## MgZn3O4 in Cmmm, -3.6% uniaxial strain along [100], other dimensions held
RS-DDH results
theoretical E_gap: 3.74 eV
observed: MgZn3O4 (alloy, P63mc): band gap 3.83 eV (film, optical absorption)